DFT results

| Compound | Symmetry | Case | Functional | Remark | Result | measured |
|---|---|---|---|---|---|---|
| Ti4C2ON | P2/m, No. 10 | - | r²SCAN | - | DOS(E_F) 0.36 per eV per atom | - |
| Bi4Ge3O12 | I-43d, No. 220 | - | r²SCAN | - | ε_∞ 4.20; ionic part of the relative permittivity 11.3; RI 2.05; Δn 0.000; below-bandgap Fresnel reflectance 0.118; electronic polarizability α_e 36.1 Å³ per formula unit | electronic permittivity 4.33 (at room temperature, by infrared reflectivity, on a single crystal), refractive index 2.15 (undoped) |
| VMoZn4 | F-43m, No. 216 | - | r²SCAN | metallic, and in good metals electrons carry most of the heat | bulk modulus divided by modulus of rigidity 1.37; longitudinal sound velocity v_L 5.58 km/s; transverse speed of sound 3.39 km/s; average sound speed v_avg 3.75 km/s; Debye temperature (Θ_D) 464 K; κ_min 1.2 W/m-K | - |
| CdZn2S3 | Cc, No. 9 | S antisite on the Zn site, on the 4a site, fractional coordinates 0.0, 0.25, 0.5 | r2SCAN with HSE06 band edges | - | number of unpaired electrons (q = +2) 0.00; number of unpaired electrons (q = +1) 1; number of unpaired electrons (q = 0) 0.00; number of unpaired electrons (q = -1) 1; number of unpaired electrons (q = -2) 0.00 | - |
| ZnBeS2 | Pna21 | holes | r2SCAN + spin-orbit coupling | - | Seebeck coefficient S at T = 900 K and doping concentration 1e+18 cm⁻³ 720 μV/K; Seebeck coefficient S at T = 900 K and doping concentration 1e+19 cm⁻³ 522 μV/K; Seebeck coefficient S at T = 900 K and doping concentration 1e+20 cm⁻³ 327 μV/K; Seebeck coefficient S at T = 900 K and doping concentration 1e+21 cm⁻³ 152 μV/K | - |
| La4PNTe2 | P2/m, No. 10 | - | r2SCAN+rVV10 | - | La 5d PDOS at E_F (states/eV/La atom) 0.66; La 4f PDOS at E_F (states/eV/La atom) 0.081; P 3p PDOS at E_F (states/eV/P atom) 0.064; N 2p PDOS at E_F (states/eV/N atom) 0.042; Te 5s PDOS at E_F (states/eV/Te atom) 0.002; Te 5p PDOS at E_F (states/eV/Te atom) 0.085 | - |
| BaSr2As2 | P-3m1, No. 164 | mobile electrons | r2SCAN + spin-orbit coupling | - | Seebeck coefficient S at T = 900 K and doping concentration 1e+18 cm⁻³ -708 μV/K; Seebeck coefficient S at T = 900 K and doping concentration 1e+19 cm⁻³ -510 μV/K; Seebeck coefficient S at T = 900 K and doping concentration 1e+20 cm⁻³ -315 μV/K; Seebeck coefficient S at T = 900 K and doping concentration 1e+21 cm⁻³ -135 μV/K | - |
| A15 V3Al | - | - | r²SCAN | - | first-neighbor distance r(V–V) 2.42 Å; NN V–Al separation 2.71 Å | - |
| LaPd2B2C | I4/mmm, No. 139 | - | MS-PBEl | - | formation energy from the elements -0.56 eV atom⁻¹ | - |
| Y2NiSi3 | Fmmm, No. 69 | - | r²SCAN | - | G 80.3 GPa; Young's modulus of elasticity 194 GPa; Poisson's ratio σ 0.21; ρ_calc 4.81 g/cm^3; hydrostatic bulk modulus 108 GPa; Ranganathan–Ostoja-Starzewski anisotropy index 0.18 | - |
| Zn2MnTa2O8 | C2/c | (010) surface, ending in 2 O over Zn2MnO2 (out of Zn2MnTa2O2), 2 Ta (out of Zn2MnTa2O2) and 4 O | r2SCAN+U | - | Mn magnetic moment (topmost sites, within atomic spheres) 4.04 Bohr magnetons | - |
| La2Ga3Ge | Pmm2, No. 25 | - | r²SCAN | metallic, and in good metals electrons carry most of the heat | bulk modulus divided by modulus of rigidity 1.31; longitudinal sound velocity v_L 4.81 km/s; transverse speed of sound 2.96 km/s; average sound speed v_avg 3.27 km/s; Debye temperature (Θ_D) 340 K; κ_min 0.73 W/m-K | - |